In experiments on unstrained SrSnO3 (Pnma), the optical gap is 4.1 eV (roughly, an indirect gap, at an unstated temperature). According to HSE06, strontium stannate (SrSnO3) (space group Imma, No. 74) (shear strain of +0.75% between the [010] and [100] directions) has a calculated electronic band gap of 3.47 eV.
According to HSE06, Au8Zn2Sn (space group C2/m, No. 12) has a calculated electronic band gap of 0.00 eV.
At the HISS level, a (10-10) film of LaScPd2Ga2 (about 12 Å thick) shows a calculated electronic band gap of 0.00 eV.
According to mBEEF, Y2Ir2In (space group Immm, No. 71) has a calculated electronic band gap of 0.00 eV.